hcp hafnium (#194) was studied in WC, where its density of states within about 0.2 eV of the Fermi level equals 0.805 states/eV per atom and its mean Fermi velocity equals 3.953 10⁵ m/s. Within DFT (r2SCAN), CdAl$_{2}$SnO$_{6}$ (#187) (external pressure of 9 GPa) is found to have a density of states within about 0.2 eV of the Fermi level of 0.098 states/eV per atom. Within DFT (PBE), rock-salt scandium antimonide is found to have a density of states within about 0.2 eV of the Fermi level of 0.180 states/eV per atom and a mean Fermi velocity of 6.874 10⁵ m/s. Within DFT (PBEsol), hcp yttrium (#194) is found to have a density of states within about 0.2 eV of the Fermi level of 1.943 states/eV per atom, a mean Fermi velocity of 2.592 10⁵ m/s, a shear modulus (Hill average) of 26.70 GPa, a Young's modulus (Hill average) of 66.17 GPa, an elastic constant C11 of 76.85 GPa and an elastic constant C12 of 23.54 GPa. In experiments on it, the shear modulus is 25.5 GPa (α), the Young's modulus is 63.5 GPa (hcp, 298 K), the C11 is 77.9 GPa (295 K, measured values compiled by Hearmon) and the C12 is 29.3 GPa (hexagonal, single crystal, 75 K). Li (lithium) (#225) was studied in DFT (r2SCAN), where its density of states within about 0.2 eV of the Fermi level equals 0.458 states/eV per atom, its mean Fermi velocity equals 8.778 10⁵ m/s, its Drude plasma energy (mean over directions) equals 6.902 eV and its resistivity times mean free path, ρλ (mean over directions) equals 9.603 10⁻¹⁶ Ω m². In experiments on Li (Im-3m), the plasma energy is 6.4 eV (Drude fit to optical data). A 2D sheet of Ge$_{2}$P$_{2}$Te (parallel bilayer, P-on-P stacking) was studied in PBE+D3, where its density of states within about 0.2 eV of the Fermi level equals 0.265 states/eV per atom. gamma-TiCu (P4/nmm) was studied in rev-vdW-DF2, where its density of states within about 0.2 eV of the Fermi level equals 0.604 states/eV per atom and its mean Fermi velocity equals 3.738 10⁵ m/s. rock-salt zirconium nitride (#225) was studied in PW91, where its density of states within about 0.2 eV of the Fermi level equals 0.340 states/eV per atom and its mean Fermi velocity equals 10.08 10⁵ m/s. Within WC, Ag (Fm-3m) (-2% biaxial strain in the (001) plane) is found to have a density of states within about 0.2 eV of the Fermi level of 0.258 states/eV per atom, a mean Fermi velocity of 14.50 10⁵ m/s, a Drude plasma energy (mean over directions) of 9.318 eV, a Drude plasma energy (in the basal plane) of 9.316 eV, a Drude plasma energy (along c) of 9.323 eV and a resistivity times mean free path, ρλ (mean over directions) of 8.420 10⁻¹⁶ Ω m². When unstrained Ag (Fm-3m) is measured, the plasma energy is 8.81 eV, the plasma energy is 9.2 eV (optical constants) and the plasma energy is 9.12 eV (Drude model). Ba (Im-3m) (at 1.5 GPa) was studied in DFT-LDA, where its density of states within about 0.2 eV of the Fermi level equals 0.979 states/eV per atom, its mean Fermi velocity equals 4.704 10⁵ m/s, its Drude plasma energy (mean over directions) equals 3.918 eV and its resistivity times mean free path, ρλ (mean over directions) equals 17.21 10⁻¹⁶ Ω m². HfTi2V2N5 (Immm) (+4.5% shear strain between [100] and [001]) was studied in DFT (r2SCAN), where its density of states within about 0.2 eV of the Fermi level equals 0.603 states/eV per atom. TiRuNiSi$_{2}$ (#119) was studied in DFT (PBEsol), where its density of states within about 0.2 eV of the Fermi level equals 0.581 states/eV per atom, its shear modulus (Hill average) equals 75.36 GPa, its Young's modulus (Hill average) equals 199.8 GPa, its elastic constant C11 equals 263.2 GPa, its elastic constant C12 equals 153.9 GPa and its elastic constant C13 equals 138.0 GPa. rock-salt yttrium monoselenide (#225) was studied in DFT (PBE), where its density of states within about 0.2 eV of the Fermi level equals 0.502 states/eV per atom and its mean Fermi velocity equals 8.419 10⁵ m/s. Within LDA (VWN), LiAu2Al (Fm-3m) is found to have a density of states within about 0.2 eV of the Fermi level of 0.248 states/eV per atom and a mean Fermi velocity of 12.87 10⁵ m/s. AgMo (P4/nmm) was studied in MS2, where its density of states within about 0.2 eV of the Fermi level equals 0.726 states/eV per atom. Within DFT (PBE), Nb2IrCu (Pmm2) (on the lattice of Mo2IrCu) is found to have a density of states within about 0.2 eV of the Fermi level of 0.769 states/eV per atom and a mean Fermi velocity of 3.688 10⁵ m/s. Within DFT (PBEsol), ScAgSn (#216) is found to have a density of states within about 0.2 eV of the Fermi level of 0.147 states/eV per atom, a shear modulus (Hill average) of 39.63 GPa, a Young's modulus (Hill average) of 103.2 GPa, an elastic constant C11 of 123.5 GPa, an elastic constant C12 of 68.90 GPa and an elastic constant C44 of 50.90 GPa. Within DFT-LDA, A15 Mo$_{3}$Al (keeping the Mo$_{3}$Si lattice) (remark: doubtful) is found to have a density of states within about 0.2 eV of the Fermi level of 0.367 states/eV per atom. YNi$_{2}$B$_{2}$C (yttrium nickel borocarbide) (#139) was studied in DFT (r2SCAN), where its density of states within about 0.2 eV of the Fermi level equals 0.465 states/eV per atom, its Drude plasma energy (mean over directions) equals 4.760 eV, its Drude plasma energy (in the basal plane) equals 4.940 eV, its Drude plasma energy (along c) equals 4.378 eV, its resistivity times mean free path, ρλ (mean over directions) equals 9.554 10⁻¹⁶ Ω m² and its resistivity times mean free path, ρλ (in the basal plane) equals 8.823 10⁻¹⁶ Ω m². As measured, it has a plasma energy of 4.25 eV (reflectance and EELS). TiAu$_{2}$Al (#225) was studied in DFT (PBEsol), where its density of states within about 0.2 eV of the Fermi level equals 0.583 states/eV per atom, its shear modulus (Hill average) equals 30.10 GPa, its Young's modulus (Hill average) equals 84.90 GPa, its elastic constant C11 equals 167.2 GPa, its elastic constant C12 equals 152.3 GPa and its elastic constant C44 equals 68.82 GPa. Within DFT (PBEsol), beta-lithium aluminide (external pressure of 20 GPa) (remark: doubtful) is found to have a density of states within about 0.2 eV of the Fermi level of 0.158 states/eV per atom. hexagonal close-packed lanthanum ((10$\bar{1}$0) biaxial strain, ε = -2.25%) was studied in PBEsol+SOC, where its density of states within about 0.2 eV of the Fermi level equals 1.823 states/eV per atom. SrZn$_{2}$Ge$_{2}$ (#139) was studied in DFT (PBEsol), where its density of states within about 0.2 eV of the Fermi level equals 0.230 states/eV per atom. Within PBE+SOC, Pt$_{2}$Ga$_{3}$ (#164) ((0001) biaxial strain, ε = +0.75%) is found to have a density of states within about 0.2 eV of the Fermi level of 0.219 states/eV per atom.